DFT results

PrAgAs2 in Pnma by DFT-r2SCAN -> volume-normalised absorption cross-section of a small spherical particle in water over 400–700 nm 11 μm²/μm³, volume-normalised absorption cross-section of a small spherical particle in water over 700–1350 nm 3.5 μm²/μm³
Pt2Au4Ga in I4/mmm by DFT-r2SCAN -> mass per unit volume 18.09 g/cc, energy relative to competing phases 26 meV atom⁻¹, cohesive energy per atom 4.18 eV atom⁻¹, total density of states (TDOS) at E_F 0.25 per eV per atom
Ca3Ir4Ge4 in I-43m, neutral B interstitial, 33-atom cell, from the pure elements by optB88-vdW (remark: doubtful: it includes the strain energy of another functional's geometry) -> defect formation energy 0.73 eV
8H-carborundum(11-20) slab in P6_3mc, top layer SiC, then SiC, from the bulk band edges by DFT-r2SCAN -> surface electron affinity (EA) 4.01 eV; vs expt.: SiC (4H, P63mc): surface electron affinity = 3.8 eV (approximate value)
Nd3ReO7 in Cmcm by DFT-r2SCAN (remark: has imaginary modes; without LO-TO splitting) -> highest phonon wavenumber at q = 0 (without LO–TO splitting) 771 cm⁻¹
VCr(110) slab in Imma, 5.8 Å film by PET-OMat-S (machine-learned potential) -> surface energy 3.13 J/m2
Pt2NiCuAl2 in R3m by r2SCAN+rVV10 -> atomic volume 15.9 A^3/atom
Sr2Au3Ga in Fmmm by DFT-r2SCAN -> Fermi-level DOS projected onto Sr 4d orbitals (per eV per Sr atom) 0.52, Fermi-level DOS projected onto Au 5d orbitals (per eV per Au atom) 0.084, Fermi-level DOS projected onto Ga 4s orbitals (per eV per Ga atom) 0.059, Fermi-level DOS projected onto Ga 4p orbitals (per eV per Ga atom) 1.27
ScBiO3 in Cc by DFT-PBEsol -> atomic volume 13.5 A^3/atom; vs expt.: ScBiO3 (C2): volume = 13.73 Å³/atom (diffraction)
stillwellite-type LBGO in P3_1 by Boltzmann equation in the hybrid HSE06 -> off-diagonal fraction κ_OD/κ_L at room temperature from phonon Boltzmann transport at the HSE06 level 13.45 %, ratio of maximum to minimum directional lattice thermal conductivity at room temperature from the Boltzmann transport equation with HSE06 1.89, lowest directional lattice thermal conductivity at room temperature from the Boltzmann transport equation with HSE06 2.59 W/mK, average phonon linewidth-to-frequency ratio at room temperature from the Boltzmann transport equation with HSE06 1.98 %, average lattice thermal conductivity at room temperature (HSE06) 3.36 W/mK
infinite-layer CaFeO2 in P4/mmm by DFT-r2SCAN -> DOS near E_F (about ±0.2 eV) 0.294 states/eV per atom, average electron speed at the Fermi level 3.651 10⁵ m/s, degree of spin polarisation around E_F -65.97 %, largest local magnetic moment (spin contribution) 3.372 Bohr magnetons
Cd4TeS3 in R3m by HSE06+D3 -> net spin moment 0.00 μB/atom
amorphous Al0.6Si0.4O1.03N0.44 gate dielectric on 4H-SiC by DFT-r2SCAN (remark: a learned potential made the glass) -> gate dielectric density 2.58 g/cc, insulator ε_∞ 2.73
amorphous Ti-Ge-Si-O (cation ratio Ti:Ge:Si = 49:39:12) by DFT-r2SCAN (remark: a learned potential made the glass) -> low-frequency dielectric constant 10.071
amorphous Si0.66N0.34:H (6 at.% H, ρ = 2.383 g/cm³) by r2SCAN+rVV10 (remark: a learned potential made the glass) -> harmonic vibrational heat capacity per unit mass at 100 K 0.235 J/g·K, harmonic vibrational heat capacity per unit mass at 150 K 0.403 J/g·K, harmonic vibrational heat capacity per unit mass at 200 K 0.542 J/g·K, harmonic vibrational heat capacity per unit mass at 250 K 0.652 J/g·K, harmonic vibrational heat capacity per unit mass at room temperature 0.738 J/g·K, harmonic vibrational heat capacity per unit mass at 400 K 0.859 J/g·K
Sc3Pd2Ni in P4/mmm, -3% uniaxial strain along [110] by DFT-r2SCAN -> softest optical mode frequency at q = 0 (negative if unstable) 72.49 cm⁻¹
HfTi5Pd6 in Cmmm by DFT-r2SCAN -> Hf 5d electron count per atom (filled states) 3.0, E_F-referenced center of mass of the occupied Hf 5d partial DOS -2.63 eV, Ti 3d electron count per atom (filled states) 2.8, E_F-referenced center of mass of the occupied Ti 3d partial DOS -1.75 eV, Pd 4d electron count per atom (filled states) 9.2, E_F-referenced center of mass of the occupied Pd 4d partial DOS -3.85 eV
Ca5Au6 in Immm by DFT-r2SCAN -> Fermi-level DOS projected onto Ca 3d orbitals (per eV per Ca atom) 0.52, Fermi-level DOS projected onto Au 5d orbitals (per eV per Au atom) 0.032
GeNb2Se4 in P2_1/c by r2SCAN+rVV10 -> atomic volume 22.1 A^3/atom
Li4Fe3Sb(PO4)4 in P1 by r2SCAN+U -> ΔH_f -2.26 eV atom⁻¹
Sc5Ga2Sn in I4/mcm by DFT-r2SCAN -> total DOS at the Fermi energy calculated with SOC 0.65 per eV per atom
K3PaSe8 in I-42m by r2SCAN+rVV10 -> m*_DOS (electrons) 15 m_0, N_C (300 K) 1.4e+21 cm⁻³, energy separation to the next conduction band 0.00 eV, effective mass (holes) 1.1 m_0, DOS effective mass m*_DOS (holes) 1.8 m_0, effective density of states at the valence band edge at room temperature 6.1e+19 cm⁻³
Fm-3m NaBr(100) on I-42d CdGeAs2(110), fit 4 by r2SCAN+rVV10 with HSE06 band edges -> valence band offset E_v(NaBr) − E_v(CdGeAs2) -2.09 eV, conduction band offset E_c(NaBr) − E_c(CdGeAs2) 2.79 eV
P-gold monobromide, valence-band holes by HSE06 + spin-orbit coupling -> thermoelectric power (TEP) at 600 K with doping of 1e+18 per cubic centimetre 694 μV K⁻¹, thermoelectric power (TEP) at 600 K with doping of 1e+19 per cubic centimetre 496 μV K⁻¹, thermoelectric power (TEP) at 600 K with doping of 1e+20 per cubic centimetre 298 μV K⁻¹, thermoelectric power (TEP) at 600 K with doping of 1e+21 per cubic centimetre 111 μV K⁻¹